First-principles data

GGA-PBEsol run on Y2C (diyttrium carbide) [R-3m], [0001] axis strained uniaxially by +3% finished: wavenumber of the lowest-lying optical phonon at the Brillouin zone centre (negative if imaginary) = 134.4 cm-1, phonon contribution to the basal-plane electrical resistivity at 300 K = 32.44 uOhm cm, phonon-limited resistivity along the c axis at 300 K = 107.0 uOhm cm, electron-phonon coupling strength λ = 0.289, conduction-electron mean free path at 300 K = 5.033 nm [experiment: unstrained Y2C (R-3m): resistivity 217 μΩ cm (polycrystal, 300 K)]
vdW-DF3-opt2 run on LiWN2 [P63/mmc] finished: mass density = 9.49 g/cm³, E_compound − E_competing phases = 101 meV atom⁻¹, total density of states (TDOS) at E_F = 0.68 per eV per atom
LAK run on GeSSe [P3m1] (remark: doubtful) finished: harmonic average of the effective mass of holes over crystal directions = 0.554 m_e
LDA run on Fe2CuNi(110) surface [P4/mmm], 3.6 Å slab finished: magnetization M = 1.7 μ_B/atom
PBE0 run on BaThF6 [P-6] finished: V/N = 18 Å^3/atom
r²SCAN run on NaCdF3 [R3c] finished: bulk modulus = 58 GPa
r²SCAN run on tavorite LiFe(PO4)F finished: magnetization M = 0.0 μ_B/atom
GGA-PBE run on RbSnAs [P63mc] finished: enthalpy of formation = -0.4 eV per atom
r2SCAN+rVV10 run on Tl3PbInTe3 [Fmm2] finished: enthalpy of formation = -0.4 eV per atom
GGA-PBEsol run on Rb2O6IBr [Cm] finished: ε(0) = 8
EAM (force field) run on AlWMoNi [F-43m] finished: V/N = 15 Å^3/atom
GGA-PBEsol run on MgZnSe2 [R3m] finished: enthalpy of formation = -0.9 eV per atom
r2SCAN+U run on Na2UF6 [Immm] finished: V/N = 14 Å^3/atom [experiment: Na2UF6 (P3): volume 13.01 Å³/atom (diffraction)]
GGA-PBEsol run on MgCu2Al [Fm-3m], wavelength: 250, thickness: 10 finished: smallest eigenvalue of the plasma frequency tensor = 7.74 eV, ratio of the second-largest to the largest principal plasma energy = 1, reflectivity R(λ = 250 nm) = 60 %, plasmonic FOM (−Re ε/Im ε) at 250 nm = 1.08, CIELAB lightness = 88, colour coordinate a* = -3
GGA-PBEsol run on hexagonal lanthanum oxide, at p = 10 GPa finished: computed band gap = 3.7 eV [experiment: La2O3 (P-3m1) at ambient pressure: band gap 5.4 eV]
SevenNet-l3i5+D3(BJ) (machine-learned potential) run on Al5P2As3 [R3m] finished: second-order elastic constant C44 = 29.62 GPa
GGA-PBEsol run on NaZnAs [P4/nmm] finished: mass density = 4.529 g/cm³, mean distance to the closest neighbouring atom = 2.727 Å, a-axis lattice constant = 4.120 Å, c lattice constant = 7.054 Å, average As-site bond length (4 nearest neighbors) = 2.569 Å [experiment: a = 4.176 Å]
r²SCAN run on Si: silicon with 1 As and 1 B added, and 1 Si removed, in charge state +1, structure 87adea finished: E_rel (start = 0) = -0.64 eV
GGA-PBEsol run on NaEuO(SO4) [Cmme] finished: f-electron excitation energy to the unoccupied bands in the Hubbard-I approximation = 8.5 eV
r2SCAN+rVV10 run on LiInBr4 [I-4] finished: maximum phonon frequency ω_max at the Gamma point (no NAC) = 325 cm-1, dominant Raman peak position (120–400 cm⁻¹ window) = 189 cm-1, absolute Raman efficiency of the dominant line in the 120–400 cm⁻¹ window = 514.8 10⁻⁹ per cm and steradian, total Raman dS/dΩ (non-LO modes, 120–400 cm⁻¹) = 568.7 10⁻⁹ per cm and steradian, Raman area ratio A_peak/A_total (strongest peak within 120–400 cm⁻¹ over full spectrum) = 40 %
GGA-PBE run on CsCu4Au6(001) surface [P4/mmm], differently terminated finished: surface energy γ = 0.5 J/m^2
GGA-PBEsol run on Ti2TcAl [Fm-3m] finished: constant-volume pressure rise per kelvin at 300 K from DFT-PBEsol = 4.22 MPa/K
r2SCAN+rVV10 run on hexagonal lithium peroxide, at p = 3 GPa finished: V/N = 8 Å^3/atom [experiment: LiO (P63/mmc) at ambient pressure: volume 8.47 Å³/atom (diffraction)]
r2SCAN+rVV10 run on Cs2PdI4Br2 [Imm2] finished: computed band gap = 0.5 eV